Calculated properties

F 1s core electrons in RhCuF6 (R-3, no. 148) was studied in HSE06, where its binding energy from the valence band top equals 679.99 eV. Within OFR2, Ni2In-type GaPtMn is found to have a spin moment of Mn of 3.71 μB. AgPd2Se3 (P-3m1) was studied in r2SCAN, where its electrons per atom (filled shells, Ag 4d) equals 9.9, its band centre from the Fermi level (filled shells, Ag 4d) equals -3.47 eV, its electrons per atom (filled shells, Pd 4d) equals 8.9, its band centre from the Fermi level (filled shells, Pd 4d) equals -2.90 eV, its electrons per atom (filled shells, Se 4p) equals 4.4 and its band centre from the Fermi level (filled shells, Se 4p) equals -2.89 eV. Within r2SCAN, epsilon-InNi is found to have a bulk modulus of 118 GPa. Within r²SCAN+rVV10, Sr2OI2 (Ibam, no. 72) is found to have a bulk over shear modulus of 2.62, a longitudinal sound speed of 3.11 km/s, a transverse sound speed of 1.57 km/s, a mean sound speed of 1.76 km/s, a Debye temperature of 166 K and a minimum lattice thermal conductivity of 0.35 W/(m K). U2Tl2Se5 (Cmce, no. 64) was studied in r²SCAN+rVV10, where its electrons per atom (filled shells, Tl 6s) equals 1.9, its band centre from the valence band top (filled shells, Tl 6s) equals -4.71 eV, its electrons per atom (filled shells, Tl 6p) equals 0.9, its electrons per atom (filled shells, U 6d) equals 2.4, its electrons per atom (filled shells, U 5f) equals 2.9 and its band centre from the valence band top (filled shells, U 5f) equals -0.84 eV. Ba2H3I (P-3m1) was studied in r2SCAN, where its energy above hull equals 0.0 meV/atom, its cohesive energy equals 3.11 eV/atom, its density equals 4.71 g/cm³ and its formation energy with spin-orbit coupling equals -1.053 eV/atom. A random alloy of Cu2ZnSi0.667Ge0.333Te4 (I-42m) was studied in HSE06, where its calculated band gap equals 0.8 eV. Within r2SCAN, Rb2CdSe2O6 (R-3m, no. 166) (absolute temperature 300 K) is found to have a lattice thermal conductivity of 1.4 W/(m K), an isotopically pure lattice thermal conductivity of 1.4 W/(m K), a lattice thermal conductivity in 100 nm grains of 1.2 W/(m K), a lattice thermal diffusivity of 0.70 mm²/s, an isochoric heat capacity of 1.98 MJ/(m³ K) and a heat capacity weighted anharmonic linewidth percent of frequency of 5.5. Within CCSD(T) embedded in RPA+, interstitial Al diffusion in hexagonal BN (charge state +3) (remark: this method missed its lab check) is found to have a migration barrier (within the (0 0 1) plane) of 0.52 eV. MgAgCu2 (I-4m2) was studied in r2SCAN, where its resistivity times mean free path, ρλ (in the basal plane) equals 8.191 10⁻¹⁶ Ω m² and its resistivity times mean free path, ρλ (along c) equals 7.503 10⁻¹⁶ Ω m². Experiment gives Pt on TiO2 (rutile) a Schottky barrier for electrons of 0.5 eV (n-type, in air). Within r²SCAN+rVV10 with HSE06 band edges, TiO2(101) (rutile structure) with a Pt(111) overlayer is found to have an electron barrier of 0.880 eV. Within r2SCAN, CuAgNa2F6 (P2_1/c, no. 14) is found to have a calculated least direct gap of 0.58 eV. Within r²SCAN+rVV10, a film of rhombohedral ZnSnO3(11-20) on monoclinic Ga2Se3(010) is found to have a work of separation of 0.99 J/m², a shortest distance across of 1.85 Å and an interface dipole of 0.27 eV. Within r2SCAN, SrCaCuAu (Amm2) is found to have a volume of 27 Å³ per atom. Experimentally, ZrBaN2 (P4/nmm) has a band gap of 1.97 eV (polycrystal, optical absorption edge). ZrBaN2 (P4/nmm, no. 129) was studied in HSE06, where its calculated band gap equals 2.0 eV. Within r2SCAN, Al8Sc3Ge (Pmmm, no. 47) is found to have a volume of 17 Å³ per atom. Within HSE06 + SOC, AlAs/In0.5625Al0.4375P on GaAs(001) is found to have an electron barrier from the first layer into the second of 0.093 eV, a hole barrier from the first layer into the second of 0.138 eV, a calculated first layer's gap of 1.971 eV and a calculated second layer's gap of 2.203 eV. Within r2SCAN, Al5InLa5 (P-6m2, no. 187) is found to have an electron phonon coupling lambda of 0.49, a three lowest branches share of lambda of 22 %, a superconducting temperature of 0.74 K, a superconducting temperature anisotropic of 0.71 K, a superconducting temperature by McMillan's formula of 0.87 K and a superconducting temperature by Allen and Dynes formula of 0.89 K. Within r²SCAN+rVV10, ZnRa2P2 (Ibam, no. 72) is found to have an electron mass (along c) of 0.28 m_e, an electron mass (along b) of 0.74 m_e and an electron mass (along a) of 0.77 m_e. PtTi7C5 (R-3m, no. 166) (pair in the middle configuration) was studied in PET-OMat-S (machine-learned potential), where its interaction energy of the pair (negative for attraction) equals -0.179 eV. Within r²SCAN shifted to the HSE06 gap, La4Ge3S12 (R3c, no. 161) is found to have a refractive index at long wavelengths of 2.49, an electronic permittivity of 6.22, a refractive index at 589 nm of 2.64, a birefringence at long wavelengths of 0.008, a birefringence at 589 nm of 0.008 and a Abbe number of 13. Within r2SCAN, Zr6CN5 (C2/m, no. 12) is found to have an adsorption energy of F by r2SCAN of -2.506 eV. Cd2GeAs4 (Pnma, no. 62) (absolute temperature 600 K) was studied in r2SCAN, where its frequency below which heat is carried (50%) equals 25 cm-1 and its frequency below which heat is carried (90%) equals 67 cm-1. Within r²SCAN+rVV10, Pnna GeAsSe(001) on F-43m CdTe(110) is found to have a work of separation of 0.17 J/m², a shortest distance across of 3.54 Å and an interface dipole of 0.03 eV. Within r2SCAN, RuNi3La2Ge4 (P-4m2, no. 115) (remark: metallic, and in good metals electrons carry most of the heat) is found to have a bulk over shear modulus of 1.91, a longitudinal sound speed of 5.16 km/s, a transverse sound speed of 2.87 km/s, a mean sound speed of 3.19 km/s, a Debye temperature of 367 K and a minimum lattice thermal conductivity of 0.90 W/(m K). In2TeS4(101) surface (I4/m, no. 87) (S termination above In, S and Te, from the bulk band edges) was studied in HSE06, where its surface electron affinity equals 4.0 eV. PaS2I (Pmmn) was studied in r²SCAN+rVV10 (remark: without LO-TO splitting), where its highest zone-center phonon equals 331 cm⁻¹. Electrons in NaCaIrH6 (F-43m) was studied in r²SCAN + SOC, where its Seebeck coefficient at 900 K (doping 1e+18 per cm³) equals -652 μV/K, its Seebeck coefficient at 900 K (doping 1e+19 per cm³) equals -454 μV/K, its Seebeck coefficient at 900 K (doping 1e+20 per cm³) equals -260 μV/K and its Seebeck coefficient at 900 K (doping 1e+21 per cm³) equals -97 μV/K. Ta2CaSi4O14 (Pmc2_1, no. 26) was studied in r2SCAN, where its magnetic moment equals 0.0 μB per atom. Within r2SCAN, Al9Pd2Sr3 (Immm, no. 71) is found to have an absorption of a small sphere in water (400 to 700 nm) of 17 μm²/μm³ and an absorption of a small sphere in water (700 to 1350 nm) of 5.0 μm²/μm³. GdAuOSe (Cmme) was studied in r2SCAN, where its electron mass (along a) equals 0.60 m_e, its electron mass (along c) equals 0.90 m_e and its electron mass (along b) equals 1.4 m_e.